Computed values

2H-WSe2 (P63/mmc), W-site La (LaW) / r²SCAN+rVV10 with HSE06 band edges (remark: further charges may be stable) / ZPL (e⁻ capture at q = 0) 1.08 eV / E_rel (e⁻ capture at q = 0) 0.11 eV / average phonon energy ⟨ħω⟩ for electron trapping at a defect of charge 0 18 meV / lower limit on the Huang–Rhys factor for electron capture by a center of charge 0 6.0 / classical energy barrier to non-radiative electron capture by the defect in charge state 0 2.20 eV / emission maximum assuming radiative electron capture by a center of charge 0 0.97 eV
Li3TaO4 (C2/m), at 300 K / r2SCAN / lattice contribution to the thermal conductivity parallel to a 2.9 W/(m K) / κL along b 11 W/(m K) / LTC along the c-axis 4.0 W/(m K)
K3Ta3O12B2(10-10) surface (P-62m) / r2SCAN / surface energy γ 1.12 J m⁻²
tetragonal ReSi2, spin-paired calculation / r2SCAN / theoretical density 10.28 g/cc / cohesive energy 5.78 eV/atom / density of states at the Fermi energy 0.398 per eV per atom [expt.: ReSi2 (MoSi2 type (C11b), I4/mmm): density 10.7 g/cm³ (X-ray density)]
SnMg2As2Se (I-4m2) / HSE06 / theoretical direct band gap 1.21 eV
NiAu2Sr2O2Se2 (I4/mmm) / r2SCAN (remark: doubtful) / frequency of the lowest Γ-point optical mode (negative values denote imaginary frequencies) -63.74 cm^-1
NiLiPO4 (Pnma) / LDA / theoretical band gap 0.96 eV [expt.: optical gap 5.1 eV (powder, main absorption edge in diffuse reflectance)]
Al2GaInN4 (P-42m), (001) biaxial strain, ε = -1% / r2SCAN / mean atomic volume 11.7 Å3/atom